| compound | symmetry | case | experiment | method | volume [Å³ per atom] |
|---|---|---|---|---|---|
| In4Ni2MgCa | Amm2, #38 | - | - | DFT (r2SCAN) | 20.2 |
| C2H8Br2N2Zn | Ima2, #46 | - | volume 11.61 Å³/atom (293 K, diffraction) | r2SCAN+rVV10 | 11.1 |
| Mg2GeSe4 | Pnma, #62 | - | - | DFT (PBEsol) | 23.7 |
| Ti7ScNiLu15O40 | P1, #1 | - | - | DFT (r2SCAN) | 13.8 |
| Ga2Ag3Na | P6/mmm, #191 | - | - | DFT (r2SCAN) | 19.6 |
| Si7C | Pmm2 | - | - | GFN1-xTB (tight binding) | 18.8 |
| PtNiFe | Amm2, #38 | - | - | DFT (r2SCAN) | 12.8 |
| Zn4In2O7 | P63/mmc | - | - | DFT (r2SCAN) | 12.6 |
| ordered Ta0.5Nb0.5OI3 | Cm, #8 | - | - | vdW-DF3-opt2 | 30.8 |
| CuMgP | F-43m, #216 | - | - | PBEsol+D3(BJ) | 15.4 |
| GePb2Te3 | P-3m1 | at 2 GPa | - | DFT (PBEsol) | 29.6 |
| Ni12Pt2Si7 | P-6 | - | - | DFT (PBEsol) | 11.2 |
| CuAsS | R-3m | - | CuAsS (Pnma): volume 19.37 Å³/atom (diffraction) | r2SCAN+rVV10 | 18.6 |
| NbSiSe3 | R-3, #148 | - | - | r2SCAN+rVV10 | 23.1 |
| dichromium boride | I4/mcm, #140 | +1% [001] uniaxial strain | unstrained Cr2B (I4/mcm): volume 9.67 Å³/atom (diffraction) | SevenNet-0 (machine-learned potential) | 9.4 |
| Hg7Se6Te | R3m, #160 | at 0.5 GPa | - | Stillinger-Weber (force field) | 28.6 |